Computed values

r2SCAN+rVV10 gives monoclinic Tl<sub>3</sub>YPu<sub>2</sub>Se<sub>6</sub> in No. 12 a largest sphere-integrated spin magnetic moment of 4.82 μ_B. DFT (r2SCAN) gives monoclinic AgHfGe<sub>2</sub>O<sub>7</sub> in No. 5 a largest sphere-integrated spin magnetic moment of 0.47 μ_B. r2SCAN+rVV10 predicts that orthorhombic AgF<sub>2</sub> in No. 64 has a largest sphere-integrated spin magnetic moment of 0.49 μ_B, a mean spin splitting ⟨ΔE<sub>s</sub>⟩ of the filled bands (topmost 1 eV) of 0.042 eV, an average spin splitting in the lowest 1 eV of unoccupied states of 0.028 eV and an energy of the most stable non-altermagnetic spin configuration with respect to the most stable altermagnetic one of 0.6 meV per magnetic atom. Measurements on AgF2 (Pbca) find an ordered moment of 0.7 μB (powder, for Ag, neutron diffraction). r2SCAN+U gives orthorhombic MnFe<sub>3</sub>O<sub>5</sub> in No. 63 a largest sphere-integrated spin magnetic moment of 4.15 μ_B and an energy of the most stable non-altermagnetic spin configuration with respect to the most stable altermagnetic one of -12 meV per magnetic atom. r2SCAN+rVV10 gives orthorhombic Fr<sub>2</sub>MnTe<sub>2</sub> in No. 72 a largest sphere-integrated spin magnetic moment of 4.33 μ_B. r2SCAN+U predicts that tetragonal FePtInO<sub>6</sub> in No. 102 has a largest sphere-integrated spin magnetic moment of 3.90 μ_B and an energy of the most stable non-altermagnetic spin configuration with respect to the most stable altermagnetic one of -27 meV per magnetic atom. DFT (r2SCAN) predicts that monoclinic Zr<sub>6</sub>TiIn<sub>5</sub> in No. 10 has a largest sphere-integrated spin magnetic moment of 1.44 μ_B. DFT (r2SCAN) predicts that C15 YbIr<sub>2</sub> has a largest sphere-integrated spin magnetic moment of 0.43 μ_B. r2SCAN+U+rVV10 gives NiRh2F12 in P-1 a largest sphere-integrated spin magnetic moment of 1.74 μ_B. DFT (r2SCAN) predicts that F6 Ru1 Tl2 in No. 12 has a largest sphere-integrated spin magnetic moment of 1.15 μ_B. r2SCAN+U predicts that orthorhombic MnSO<sub>4</sub> in No. 31 has a largest sphere-integrated spin magnetic moment of 4.27 μ_B and an energy of the most stable non-altermagnetic spin configuration with respect to the most stable altermagnetic one of -2.0 meV per magnetic atom. In the lab, MnSO4 (Cmcm) shows an ordered moment of 4.8 μB (for Mn, 4.2 K, neutron powder diffraction). DFT (r2SCAN) predicts that monoclinic Sr<sub>2</sub>BiCmO<sub>6</sub> in No. 14 has a largest sphere-integrated spin magnetic moment of 6.28 μ_B and an energy of the most stable non-altermagnetic spin configuration with respect to the most stable altermagnetic one of -0.6 meV per magnetic atom. DFT (r2SCAN) gives tetragonal GdSi<sub>2</sub> in No. 141 a largest sphere-integrated spin magnetic moment of 7.08 μ_B. DFT (r2SCAN) gives hexagonal Sc<sub>2</sub>CrMn<sub>3</sub> in No. 194 a largest sphere-integrated spin magnetic moment of 3.51 μ_B and an energy of the most stable non-altermagnetic spin configuration with respect to the most stable altermagnetic one of -246 meV per magnetic atom. r2SCAN+U+rVV10 gives trigonal Cs<sub>3</sub>KCo<sub>2</sub>Br<sub>8</sub> in No. 164 a largest sphere-integrated spin magnetic moment of 2.59 μ_B. DFT (r2SCAN) gives tetragonal Fe<sub>2</sub>Pt<sub>9</sub>In in No. 123 a largest sphere-integrated spin magnetic moment of 3.62 μ_B. DFT (r2SCAN) predicts that YPaS3 in Pnma has a largest sphere-integrated spin magnetic moment of 1.01 μ_B and an energy of the most stable non-altermagnetic spin configuration with respect to the most stable altermagnetic one of -0.2 meV per magnetic atom. DFT (r2SCAN) predicts that MnB4 in Immm has a largest sphere-integrated spin magnetic moment of 0.75 μ_B. DFT (r2SCAN) predicts that V2CrGa2 in C2/m has a largest sphere-integrated spin magnetic moment of 2.60 μ_B. DFT (r2SCAN) predicts that hexagonal PuOs<sub>3</sub>B<sub>2</sub> in No. 191 has a largest sphere-integrated spin magnetic moment of 4.52 μ_B. DFT (r2SCAN) gives tetragonal Mn<sub>2</sub>Ir<sub>5</sub>GaB<sub>2</sub> in No. 127 a largest sphere-integrated spin magnetic moment of 4.04 μ_B and an energy of the most stable non-altermagnetic spin configuration with respect to the most stable altermagnetic one of -63 meV per magnetic atom. r2SCAN+U gives orthorhombic Fr<sub>2</sub>KU<sub>2</sub>Si<sub>4</sub>O<sub>14</sub> in No. 65 a largest sphere-integrated spin magnetic moment of 1.28 μ_B. r2SCAN+U predicts that rhombohedral La<sub>2</sub>NiPdO<sub>6</sub> in No. 148 has a largest sphere-integrated spin magnetic moment of 1.61 μ_B. r2SCAN+U predicts that monoclinic Fe<sub>4</sub>OF<sub>6</sub> in No. 15 has a largest sphere-integrated spin magnetic moment of 3.49 μ_B and an energy of the most stable non-altermagnetic spin configuration with respect to the most stable altermagnetic one of -1.5 meV per magnetic atom.